Calculated properties

Formula  Symmetry  Case  measured  Functional  Remark  Result
CsTlBr4  No. 19  -  -  r2SCAN and r2SCAN+rVV10  -  high-frequency dielectric constant 3.57; ionic dielectric constant ε_ion 3.47; index of refraction (n) 1.89; refractive index anisotropy (Δn) 0.007; reflectivity below the band gap 0.095; electronic polarizability αe 24.3 Å³ per formula unit
ordered Cd0.5Zn0.5Se  No. 160  biaxially strained by +2% in the (0001) plane  unstrained Cd0.5Zn0.5Se (alloy, F-43m): band gap 2.1 eV (experimental value quoted from Adachi's 2009 compilation)  HSE06 hybrid DFT  -  calculated band gap Eg 1.68 eV
AlGaN (75% Al)–InAlN (12.5% In) heterointerface on Al0.5Ga0.5N(0001)  -  -  -  HSE06 + SOC  this method failed a lab check: barrier for holes  Ev(Al0.75Ga0.25N) - Ev(In0.125Al0.875N) -0.0632 eV
Sr2Al3  No. 43  -  -  r2SCAN meta-GGA  -  real part ε1 of the complex permittivity for 633 nm light -7.6; Im(ε) at 633 nm 19
In4Te3  No. 58  -  formation enthalpy -235.5 kJ/mol, or -0.3487 eV/atom (powder, 298.15 K, bomb calorimetry of the reaction with Te to InTe)  rev-vdW-DF2  -  heat of formation -0.27 eV atom⁻¹
TlAgGa2Cl8  No. 148  -  -  r2SCAN+rVV10  -  Vzz(Tl) -2.14 ×10²¹ V/m²; quadrupole asymmetry parameter for thallium 0.00; Vzz(Ag) -1.01 ×10²¹ V/m²; quadrupole asymmetry parameter for silver 0.00; Vzz(Ga) -0.32 ×10²¹ V/m²; quadrupole asymmetry parameter for gallium 0.00
Ce3ONS2  No. 12  -  -  r2SCAN meta-GGA  -  E_coh 6.22 eV atom⁻¹; density 5.59 g cm⁻³
Pb3NBi  P63/mmc  -  -  r2SCAN meta-GGA  -  heat of formation 0.22 eV atom⁻¹
WOCl4  No. 2  -  -  rVV10  -  lowest zone-center optical phonon frequency (negative if imaginary) 41.11 1/cm
monoclinic HfO2  -  pair made of Hf-site Sc and Hf-site Sr (Sc(Hf)–Sr(Hf))  -  r2SCAN meta-GGA  -  lowest energy found at a separation of 4.54 Å relative to the nearest-neighbor pair (charge state -3) -0.07 eV
TiTaMn2Ir2Al2  No. 115  -  -  r2SCAN meta-GGA  -  density 11.7 g cm⁻³
SnGeO3  R-3  -  -  r2SCAN+rVV10  doubtful: differences from other cells or methods may come from unequal k-meshes, smearings or other settings  electron effective mass 0.88 m_e
Ni2In-type SrF2  P63/mmc  -  -  r2SCAN meta-GGA  -  valence-band separation Ev1 − Ev2 0.44 eV
ZrAs2  No. 129  -  -  r2SCAN meta-GGA  -  ε″ (interband, 3 eV) 18; ε″ (interband, 5 eV) 14
ZnHg2Cu3  No. 164  -  -  PET-OMat-S (machine-learned potential)  without LO-TO splitting  top zone-centre optical mode 162 1/cm
BaGeF  R-3m  -  -  DFT (PBEsol)  -  lowest zone-center optical phonon frequency (negative if imaginary) 69.96 1/cm
ordered Cs0.25Rb0.5K0.25I  No. 65  -  -  r2SCAN+D4  -  volume per atom 50.2 Å3/atom
RbK2CdH5  No. 140  -  -  r2SCAN meta-GGA  -  energy above hull (E_hull) 0.0 meV/atom; E_coh 1.94 eV atom⁻¹; density 2.67 g cm⁻³
Mg4Ni5Bi4  No. 160  -  -  r2SCAN meta-GGA  -  CIELAB lightness L* 71; a* coordinate in CIELAB color space -3; b* -10; CIELAB chroma C* 11
SrRuSi3  No. 107  -  -  r2SCAN meta-GGA  -  absorption cross section per unit volume of a small sphere in water from 400 to 700 nm 21 μm²/μm³; absorption cross section per unit volume of a small sphere in water from 700 to 1350 nm 4.5 μm²/μm³
Sc5ZrSn3  No. 193  -  -  r2SCAN meta-GGA  -  Curie temperature (Tc) 417 K; mean-field transition temperature TMF 648 K; paramagnetic Curie–Weiss temperature 648 K; energy span of the magnon dispersion 683 meV
CaZn2  No. 194  -  -  r2SCAN meta-GGA  -  unscreened Drude plasma energy 4.66 eV; smallest principal Drude plasma energy ħω_p 4.57 eV; lowest plasmon energy ħω_pl 11.45 eV; −ε′/ε″ (633 nm) 0.78; solar absorptance αs (opaque) 30 %; visible light transmission (VLT) through a 10 nm film 24 %
Ba2LaAs2Cl  No. 164  -  -  DFT (PBEsol)  -  shear modulus G 22 GPa; Young's modulus 56 GPa
Cu3ScO6  No. 65  -  -  HSE06 hybrid DFT  -  volume per atom 10.1 Å3/atom
Pd2Bi  No. 63  -  -  r2SCAN meta-GGA  -  absorption cross section per unit volume of a small sphere in water from 400 to 700 nm 15 μm²/μm³; absorption cross section per unit volume of a small sphere in water from 700 to 1350 nm 4.6 μm²/μm³
Sr7Sn(BO3)6  R-3  electrons  -  r2SCAN + SOC  -  max. power factor/τ (T = 300 K) 3.2 ×10¹⁰ W/(m K² s); max. power factor/τ (T = 600 K) 8.3 ×10¹⁰ W/(m K² s); max. power factor/τ (T = 900 K) 13 ×10¹⁰ W/(m K² s)
LaTa6Sn6  No. 191  -  -  r2SCAN meta-GGA  -  bulk modulus K 138 GPa
Mn2CoGa  No. 44  for T = 300 K  -  r2SCAN meta-GGA  -  heat-carrier mean free path (median) 16 nm; median speed of heat-carrying phonons 2.7 km s⁻¹; median heat-carrier lifetime 6.0 ps
2H-WS2  -  S-site F (F(S))  -  r2SCAN+rVV10 with HSE06 band edges  -  zero-phonon line for electron capture in charge state +1 1.03 eV; relaxation energy for electron capture in charge state +1 0.40 eV; average vibrational quantum for electron capture by a centre of charge +1 25 meV; lower bound on the Huang–Rhys factor S for electron capture in charge state +1 15.8; classical barrier for nonradiative electron capture in the +1 charge state 0.25 eV; vertical emission energy for radiative electron capture by the +1 state 0.63 eV
CdGaPS  No. 160  Cd-site Li (Li(Cd))  -  r2SCAN with HSE06 band edges  further charges may be stable  emission bandwidth at 300 K for electron capture by a center of charge 0 0.43 eV
MgSc3Ru2  P4/mmm  Ag substituting for Mg, 11.1% Ag  -  OFR2  -  density of states within about 0.4 eV of the Fermi energy 0.600 states/eV per atom
Ba3LaNb2O9  No. 164  -  -  r2SCAN meta-GGA  -  minimum niobium–oxygen bond distance d_min 1.96 Å; minimum lanthanum–oxygen bond distance d_min 2.36 Å; minimum barium–oxygen bond distance d_min 2.89 Å